Computed values

AlNbN₂ (space group P6₃/mmc, No. 194) | r2SCAN+rVV10 | atomic volume: 9.4 Å³ per atom
alpha-iodic acid | r2SCAN+D4 | atomic volume: 12.2 Å³ per atom [experimental value: volume 12.63 Å³/atom (diffraction)]
In3SBr7 (space group P3m1) | r2SCAN+rVV10 | atomic volume: 29.1 Å³ per atom
LaFeBeB (space group Pc, No. 7), spin-paired calculation | r2SCAN+rVV10 | atomic volume: 14.3 Å³ per atom
Ca3Ac2Sn3 (space group P63/mcm) | r2SCAN+rVV10 | atomic volume: 36.2 Å³ per atom
RbCl₃ (space group P4/mmm, No. 123) | r2SCAN+rVV10 | atomic volume: 34.2 Å³ per atom
tetragonal zirconia, (001) in-plane biaxial strain of +1% | PET-OMat-S (machine-learned potential) | atomic volume: 11.7 Å³ per atom [experimental value: unstrained ZrO2 (P42/nmc): volume 11.16 Å³/atom (diffraction)]
LiTlTe (space group P6₃/mmc, No. 194) | r2SCAN+rVV10 | atomic volume: 28.9 Å³ per atom
NiMnI2 (space group R3m) | r2SCAN+rVV10 | atomic volume: 25.6 Å³ per atom
aluminum arsenite (AlAsO₃) (space group P6₃22, No. 182) | r2SCAN+rVV10 | atomic volume: 12.3 Å³ per atom
potassium hexafluoronickelate(IV) (K₂NiF₆) (space group Fm3̄m, No. 225) | PBEsol | atomic volume: 14.6 Å³ per atom
NiPt2B2 (space group P63/mmc) | r2SCAN | atomic volume: 11.2 Å³ per atom